Simulation summary

compound; symmetry; case; experimental value; theory; remark; result
Ta₂RuPt intermetallic; I4/mmm, #139; -; -; PET-OMAD-S (machine-learned potential); -; "shear modulus (VRH average) 85.37 GPa; modulus of elasticity (Hill average) 230.3 GPa; c11 306.0 GPa; c12 233.5 GPa; c13 201.6 GPa; c33 408.6 GPa"
antifluorite sodium telluride; -; +1.6% strain along [110], no Poisson relaxation; -; PET-OMat-S (machine-learned potential); -; "strain energy E_s 0.853 meV atom⁻¹; stress along the uniaxial loading direction (positive for tension) 0.498 GPa"
In₂NbMoS₄ (indium niobium molybdenum sulfide); P6̄m2, #187; wavelength: 633, thickness: 10; -; DFT (r2SCAN); -; "minimum plasma energy over polarizations 0.37 eV; optical transmission window width above the lowest-energy plasmon 0.00 eV; optical reflectivity at a wavelength of 633 nm 24 %; Q_LSP (−ε′/ε″) at 633 nm 0.00; CIELAB L* 65; CIELAB a* -4"
NaCo2O4; Pmma; -; Na0.5CoO2 (alloy, Pmmn): ordered moment 0.34 μB (for Co, Co1 site (larger moment), low temperature, neutron diffraction); r2SCAN+U; -; "maximum atomic magnetic moment μ_max 1.05 μ_B; magnetic polarization J 0.00 T; energy of the lowest non-ferromagnetic order relative to the ferromagnetic state -9 meV per magnetic atom"
luberoite (Pt₅Se₄); -; -; density 12.79 g/cm³ (luberoite, measured specific gravity, synthetic); DFT (r2SCAN); -; "volumetric mass density 12.69 g/cc; E_hull (compound itself excluded from the hull) -39 meV atom⁻¹; cohesive energy per atom 4.65 eV/atom; N(E_F) 0.31 per eV per atom"
TlPb₃Se₄ (thallium lead selenide); Pm3̄m, #221; -; -; DFT (r2SCAN); -; calculated energy gap 0.00 eV
tetragonal potassium hexachlororhenate; P4/mnc, #128; -; K2ReCl6 (Fm-3m): density 3.34 g/cm³; r2SCAN+rVV10; -; "volumetric mass density 3.44 g/cc; E_hull (compound itself excluded from the hull) -103 meV atom⁻¹; cohesive energy per atom 3.60 eV/atom"
gallium monoxide; Pnnm, #58; -; -; an independent-particle absorption spectrum (r2SCAN+rVV10, shifted to HSE06's gap); -; "birefringence at 589 nm 0.240; refractive index n (λ = 589 nm) 2.06; calculated absorption onset relative to the band gap 0.06 eV"
TaNbMo₂ intermetallic; Cmm2, #35; -; -; DFT (r2SCAN); without LO-TO splitting; maximum zone-center phonon frequency (no LO-TO splitting) 240 1/cm
NaAu₃S₂ (sodium gold sulfide); Cccm, #66; -; -; r2SCAN+rVV10; -; volume per atom 24.7 Å³ per atom
beta-copper(I) tetraiodomercurate(II); I4̄2m, #121; -; -; hybrid DFT (HSE06); -; formation energy from the elements -0.40 eV/atom
RbFeBeAs₂ (rubidium iron beryllium arsenide); P4₂/mmc, #131; -; -; r2SCAN+rVV10; -; formation energy from the elements -0.42 eV/atom
fluorite-type cobalt disilicide; -; under 5 GPa; -; GFN1-xTB (tight binding); -; lowest ω_opt(Γ) (< 0 if imaginary) 336.2 1/cm
LiMgMoF₆ (lithium magnesium molybdenum fluoride); Cm, #8; -; -; r2SCAN+U; -; "maximum atomic magnetic moment μ_max 1.69 μ_B; magnetic polarization J 0.00 T; energy of the lowest non-ferromagnetic order relative to the ferromagnetic state -9 meV per magnetic atom"
CsPb₂Ta₃O₁₀ (cesium lead tantalum oxide); P4/mmm, #123; -; -; r2SCAN, averaged at 300 K; -; average hole effective mass 0.79 m₀
BeSnS₂ (beryllium tin sulfide); P3m1, #156; -; -; DFT (PBEsol); -; formation energy from the elements -0.58 eV/atom
rock-salt YAs; Fm-3m; -; -; PBEsol, quasi-harmonic to first order; -; "average linear thermal expansion coefficient at 300 K (PBEsol) 9.7 10⁻⁶/K; linear thermal expansivity α averaged from 300 K to 1000 K using the PBEsol functional 10.1 10⁻⁶/K; average Grüneisen parameter at 300 K (PBEsol) 1.43"
RbNa₂LuF₆ (rubidium sodium lutetium fluoride); P4₂, #77; -; -; DFT (r2SCAN); -; formation energy from the elements -3.52 eV/atom
LuPO4; Cmcm; -; LuPO4 (I41/amd): highest zone-centre phonon 1069 cm⁻¹ (single crystal, polarized micro-Raman at room temperature); DFT (r2SCAN); without LO-TO splitting; maximum zone-center phonon frequency (no LO-TO splitting) 1187 1/cm
Li₅NCl₂; R3̄m, #166; substitutional O impurity at the N site (O_N), 1 of 4 replaced; -; DFT (r2SCAN); -; energy of substitution -1.83 eV
Nb5N7; C2/m; -; -; DFT (r2SCAN); -; "hyperbolic window width ΔE 0.80 eV; chroma in the L*a*b* color space 6; CIELAB L* 66; CIELAB a* 6; b* component in CIE L*a*b* color space 2; minimum plasma energy over polarizations 1.94 eV"
MoAu₃ intermetallic; Fm3̄m, #225; -; -; WC; not the ground state; calculated energy gap 0.00 eV
TlMn₂Cr₂O₈ (thallium manganese chromium oxide); Cmcm, #63; -; -; r2SCAN+rVV10; -; bulk modulus B 64 GPa
KLi2Hg3; P6/mmm; -; -; DFT (r2SCAN); -; "volumetric mass density 7.28 g/cc; cohesive energy per atom 1.16 eV/atom; N(E_F) 0.444 per eV per atom"